{"formula": "HfTe2 (CdI2 type, P-3m1, Z = 1)", "source": "lab-measured", "unit cell volume": "90.02 Å³, or 30.01 Å³ per atom"}
{"formula": "UN2 (cF12, Fm-3m, Z = 4)", "source": "lab-measured", "unit cell volume": "150.6 Å³, or 12.55 Å³ per atom"}
{"formula": "ScNiSn (Pnma, 12 atoms per cell, diffraction)", "source": "lab-measured", "unit cell volume": "216.3 Å³, or 18.03 Å³ per atom"}
{"formula": "Sr3NiIrO6 (rhombohedral K4CdCl6-type spin chain, R-3c, hexagonal axes, 66 atoms per cell, powder, 2 K, hexagonal setting, neutron diffraction)", "source": "lab-measured", "unit cell volume": "893 Å³, or 13.53 Å³ per atom"}
{"formula": "Ca3Al2(SiO4)3 (grossular (garnet), Ia-3d, Z = 8)", "source": "lab-measured", "unit cell volume": "1671 Å³, or 10.44 Å³ per atom"}
{"formula": "Dy (hcp, P63/mmc, 2 atoms per cell)", "source": "lab-measured", "unit cell volume": "62.38 Å³, or 31.19 Å³ per atom"}
{"formula": "YOF (β, rhombohedral, R-3m, hexagonal axes, Z = 6)", "source": "lab-measured", "unit cell volume": "240.4 Å³, or 13.36 Å³ per atom"}
{"formula": "CdH4CN2Cl2O (P-1, Z = 2, diffraction)", "source": "lab-measured", "unit cell volume": "292.9 Å³, or 13.31 Å³ per atom"}